Simulation summary

crystal	symmetry	system	expt.	theory	remark	result
cubic CaPb15Se16 (calcium lead selenide)	Im-3m	-	-	r²SCAN+rVV10	-	density 7.95 g/cm³; energy above competing phases 4 meV/atom; cohesive energy 3.64 eV/atom
cubic Ta6InSn intermetallic	Pm-3	-	-	SevenNet-0 (machine-learned potential)	-	volume 19.0 Å³/atom
monoclinic trihafnium tetranitride	C2/m	Li_i center	-	r²SCAN with HSE06 band edges	-	transition level below conduction band (+1/0) 0.00 eV
monoclinic scandium oxide bromide	C2/m	-	-	DFT (LDA)	doubtful	hole mass (harmonic mean over directions) 1.240 m_e
orthorhombic MgTe2O5	Pbcn	-	-	r²SCAN + SOC	-	valence spin splitting 0.00 meV; valence spin splitting coefficient α 0.00 eV Å; conduction spin splitting 0.00 meV; conduction spin splitting coefficient α 0.00 eV Å
CaTi2O4 (001)/AlN (10-10)	-	-	-	r²SCAN+rVV10	-	shortest distance across 1.82 Å; interface dipole -0.59 eV
triclinic SrMn2P4O14	P-1	-	-	DFT-HSE06	-	electronic permittivity 2.99; refractive index 1.73; birefringence 0.112; reflectance below the gap 0.071; electronic polarisability 24.5 Å³ per formula unit
monoclinic AuY6Se2S3	C2/m	-	-	DFT-r2SCAN	-	elastic constant (C44) 66.7 GPa; elastic constant (C55) 65.9 GPa; elastic constant (C66) 47.3 GPa; elastic constant (C15) -23.7 GPa; elastic constant (C25) 22.4 GPa; elastic constant (C35) -0.8 GPa
hexagonal CaZn5 intermetallic	P6/mmm	-	-	DFT-r2SCAN	-	rms displacement along one axis at 0 K (Ca) 0.053 Å; rms displacement along one axis at 0 K (Zn) 0.048 Å
alpha-quartz silicon(IV) oxide	P3221	-	SiO2 (P42/mnm): optical gap 8.75 eV (single crystal, 290 K, optical absorption threshold)	DFT-r2SCAN	-	theoretical least direct gap 6.88 eV
SnSb2Se5	P1	-	-	r²SCAN+rVV10	-	gap slope with pressure -211 meV/GPa; theoretical gap slope with log volume 2.25 eV; theoretical least direct gap slope with log volume 1.08 eV; hydrostatic bulk modulus 10.7 GPa
Sb(0001) on Ta2C(0001) (anti-CdI2 structure)	-	-	-	r²SCAN+rVV10	-	work of separation 1.95 J/m²; work of adhesion (at most twice the metal's surface energy) 0.601 J/m²; contact angle 0 degrees; spacing 2.40 Å
pyrochlore lanthanum zirconium oxide	-	La_i center	-	DFT-HSE06	-	transition level above valence band (+3/+1) 4.41 eV; transition level below conduction band (+3/+1) 1.19 eV
tetragonal La5AgS8 (lanthanum silver sulfide)	I-4	-	-	r²SCAN + SOC	-	undoped conductivity over relaxation time (900 K) 7.1e-05 ×10¹⁸ per Ω m s
orthorhombic LaNiSn2 intermetallic	Cmcm	(010) face, Sn termination above La	-	DFT-r2SCAN	-	surface energy 1.12 J/m2
monoclinic MnVP2O8	P21/m	-	-	r²SCAN+U shifted to the HSE06 gap	-	theoretical onset above band gap 0.20 eV; onset of direct absorption at 10 per μm 1.79 eV; direct absorption at 589 nm 17 per μm; efficiency of an ideal solar cell 0.5 μm thick by direct absorption 26.2 %
cubic KCsSiH6	F-43m	H_i^0 center, 72-atom supercell, elemental reference states	-	MS1	doubtful: it includes the strain energy of another functional's geometry	defect formation energy 1.42 eV
monoclinic Tl2PbCu2Br6 (thallium lead copper bromide)	C2/m	-	-	r²SCAN+rVV10	-	energy above hull 81 meV/atom; cohesive energy 2.96 eV/atom; density 5.83 g/cm³; formation energy with spin-orbit coupling -0.636 eV/atom
tetragonal MgCoPb intermetallic	P4/nmm	-	-	DFT-HSE06	-	theoretical band gap 0.00 eV
zinc-blende gallium monoarsenide	-	Cu_Ga–Ga_As center	-	DFT-r2SCAN	Cu_Ga–Ga_As can rearrange into a lower defect	binding energy (positive if they attract) (Cu_Ga(-1) + Ga_As(+1) → Cu_Ga–Ga_As(0)) 1.32 eV; binding energy (positive if they attract) (Cu_Ga(-1) + Ga_As(0) → Cu_Ga–Ga_As(-1)) 1.06 eV; binding energy (positive if they attract) (Cu_Ga(-1) + Ga_As(-1) → Cu_Ga–Ga_As(-2)) 0.81 eV
cubic Ni3Sb (nickel antimonide)	Pm-3m	-	Ni3Sb (Pmmn): volume 13.02 Å³/atom (diffraction)	r²SCAN+rVV10	-	volume 12.4 Å³/atom
trigonal AlNdTeO6	P-31c	-	-	DFT-r2SCAN	-	bulk modulus 158 GPa
VSbO2	C2/m	-	-	r²SCAN+U	-	elastic constant (C11) 239 GPa; elastic constant (C12) 89.4 GPa; elastic constant (C13) 70.5 GPa; elastic constant (C22) 254 GPa; elastic constant (C23) 65.7 GPa; elastic constant (C33) 334 GPa
orthorhombic VSbP	Pmma	-	-	r²SCAN+rVV10	-	energy of formation -0.44 eV/atom